Simulation summary

| Formula | Symmetry | Case | Theory | Remark | Result | experiment |
|---|---|---|---|---|---|---|
| C<sub>4</sub>H<sub>12</sub>Si | Pnma | at 2 gigapascals | DD-r2SCANH | - | theoretical smallest direct gap 9.716 eV | - |
| B<sub>2</sub>S<sub>2</sub>O<sub>9</sub> | C2 | at 1.5 gigapascals | MS1 | - | theoretical smallest direct gap 8.388 eV | - |
| BeCuP | F-43m | - | GW (G₀W₀@r2SCAN) | - | theoretical smallest direct gap 2.024 eV | - |
| AgPbOBr | P4/nmm | at 1 gigapascals | HSE | - | theoretical smallest direct gap 1.221 eV | - |
| Li2BaSnO4 | I-42m | on the lattice of Li2BaGeO4 | HSE | - | theoretical smallest direct gap 4.409 eV | - |
| BaSrLaTaO<sub>6</sub> | Cm | ε = +3% along [001], all other strain components zero | TM | - | theoretical smallest direct gap 3.785 eV | - |
| CdGe<sub>2</sub>Br<sub>6</sub> | C2/m | - | HSE | - | theoretical smallest direct gap 3.380 eV | - |
| CaGa2P2O7 | R32 | on the lattice of CaGa2As2O7 | evGW0@r2SCAN | - | theoretical smallest direct gap 6.011 eV | - |
| Al<sub>3</sub>P<sub>2</sub>Sb | Cm | keeping the Ga<sub>3</sub>P<sub>2</sub>Sb lattice | r2SCAN+SOC | - | theoretical smallest direct gap 1.097 eV | - |
| AlBAs2 | Cm | - | HSE06@PBE | - | theoretical smallest direct gap 1.250 eV | - |
| chalcopyrite AgAlSe<sub>2</sub> | - | - | HSE | - | theoretical smallest direct gap 2.330 eV | band gap 2.55 eV |
| Cu<sub>2</sub>ZnSiS<sub>4</sub> | Pmn2<sub>1</sub> | (001) plane strained biaxially by +1.5% | HSE | - | theoretical smallest direct gap 2.571 eV | unstrained Cu2ZnSiS4 (wurtz-stannite, Pmn21): smallest direct gap 3.48 eV (single crystal, E parallel to c, extrapolated to 0 K, piezoreflectance) |
| MgSiO3 post-perovskite | Cmcm | -1% uniaxial strain along [010] | RS-DDH | - | theoretical smallest direct gap 8.395 eV | unstrained MgSiO3 (enstatite, Pbca): band gap 8.8 eV (300 K, normal-incidence specular reflectance) |
| ScAgSnS<sub>3</sub> | Cmcm | (010)-oriented surface, 13.7 Å thick film | GGA-PBEsol | - | theoretical smallest direct gap 1.446 eV | - |
| Al<sub>2</sub>NP | Pmn2<sub>1</sub> | (001) plane strained biaxially by +2%, remaining dimensions unchanged | AM05 | - | theoretical smallest direct gap 0.151 eV | - |
| C4H6N4O3Se2 | P-1 | at 3 GPa | HSE06+D3 | - | theoretical smallest direct gap 4.000 eV | - |
| InAl<sub>4</sub>As<sub>2</sub>Sb<sub>3</sub> | Cm | - | CAM-B3LYP | - | theoretical smallest direct gap 4.346 eV | - |
| LaAsO<sub>4</sub> | I4<sub>1</sub>/amd | keeping the LaVO<sub>4</sub> lattice | HSE | - | theoretical smallest direct gap 6.067 eV | - |
| 3R β-CuCNS | - | - | HSE | - | theoretical smallest direct gap 3.767 eV | CuCNS (rhombohedral beta-CuCNS, R3m): smallest direct gap 3.84 eV (film, UV-vis absorption) |
| ordered K₀.₂₅Rb₀.₇₅AgSe | I4mm, No. 107 | [001], [110] shear strain component = +3.6% | HSE | - | theoretical smallest direct gap 1.388 eV; energy relative to the unstrained cell 1.245 meV/atom; shear stress 0.392 GPa | - |
| GaAl<sub>3</sub>N<sub>4</sub> | R-3m | (0001) plane strained biaxially by -2% | HSE | - | theoretical smallest direct gap 5.622 eV | Al0.75Ga0.25N (alloy, wurtzite, P63mc): band gap 5.25 eV (film, 300 K, deep-UV photoluminescence) |
| c-Zr3N4 | I-43d | - | SCAN | - | theoretical smallest direct gap 0.998 eV | band gap 1.6 eV (cubic Th3P4 type, direct; spectroscopy combined with theory, soft X-ray spectroscopy) |
| AlP | P4<sub>2</sub>/mnm | (100) plane strained biaxially by -3% | HSE | - | theoretical smallest direct gap 2.906 eV | unstrained AlP (F-43m): smallest direct gap 3.62 eV |
| KLiCu2Cl4 | I222 | (001) surface, 16.0 Å film | rev-vdW-DF2 | doubtful: the result may owe much to the strain of another method's geometry | theoretical smallest direct gap 2.169 eV | - |